Simulation summary

crystal, space group, functional, result, observed
orthorhombic Hf-V-Co compound HfVCo, Amm2, r2SCAN, hull distance 84 meV/atom; energy of cohesion 5.44 eV/atom; Fermi-level density of states 0.82 per eV per atom; bare Sommerfeld coefficient 5.82 mJ/(mol K²); theoretical density 10.82 g/cm3; ΔHf (incl. SOC) -0.196 eV/atom, -
2H delafossite copper aluminum oxide (CuAlO2), -, r2SCAN, equilibrium volume at 300 K 10.01 A^3/atom; ρ(300 K) 5.08 g/cm3; bulk modulus K0 in the static approximation 181 GPa; bulk modulus B at 0 K 176 GPa; bulk modulus B at 300 K 174 GPa; Cp at 300 K 71.2 J/(mol K), "volume = 9.99 Å³/atom (diffraction); CuAlO2 (R-3m): bulk modulus = 200 GPa (high-pressure X-ray diffraction); CuAlO2 (delafossite, R-3m): density = 5.06 g/cm³"
trigonal Ag-Ga-Al compound AgGa₄Al₇, P3̄m1, r2SCAN, hull distance 67 meV/atom; energy of cohesion 3.22 eV/atom; Fermi-level density of states 0.37 per eV per atom; bare Sommerfeld coefficient 10.4 mJ/(mol K²); theoretical density 4.85 g/cm3, -
ZrV(BO3)2, R-3, "hybrid HSE06, quasi-harmonic to first order, at constant pressure, with the electrons' part, if any", isobaric molar heat capacity at 300 K using the HSE06 hybrid functional 158 J/(mol K), -
rock-salt hafnium nitride (HfN), -, r2SCAN, hull distance 39 meV/atom; energy of cohesion 7.45 eV/atom; Fermi-level density of states 0.30 per eV per atom; bare Sommerfeld coefficient 1.40 mJ/(mol K²); theoretical density 13.8 g/cm3; ΔHf (incl. SOC) -1.873 eV/atom, "cohesive energy = 7.99 eV per atom (NaCl type), Sommerfeld coefficient = 2.72 mJ/(mol K²) (B1, low-temperature specific heat), density = 14 g/cm³, formation enthalpy = -374 kJ/mol (298 K)"
SrCo2Ga2B, P4/mmm, r2SCAN, hull distance 116 meV/atom; energy of cohesion 4.13 eV/atom; Fermi-level density of states 0.33 per eV per atom; bare Sommerfeld coefficient 4.62 mJ/(mol K²); theoretical density 6.49 g/cm3, -
orthorhombic vanadium chromium silicide V₂CrSi, Ama2, r2SCAN, hull distance 0.0 meV/atom; energy of cohesion 4.81 eV/atom; Fermi-level density of states 0.46 per eV per atom; bare Sommerfeld coefficient 4.28 mJ/(mol K²); theoretical density 6.19 g/cm3, -
orthorhombic scandium silver germanide Sc₃Ag₄Ge₄, Immm, r2SCAN, hull distance 93 meV/atom; energy of cohesion 3.95 eV/atom; Fermi-level density of states 0.26 per eV per atom; bare Sommerfeld coefficient 6.7 mJ/(mol K²); theoretical density 6.98 g/cm3, -